First-principles data

[DFT-PBEsol] FeN in I4/mmm, No. 139: volume = 8.2 Å³ per atom [experiment: FeN (F-43m): volume 9.99 Å³/atom (diffraction)]
[DFT-r2SCAN] Hf2Pd3In in Cmmm, No. 65: volume = 18.1 Å³ per atom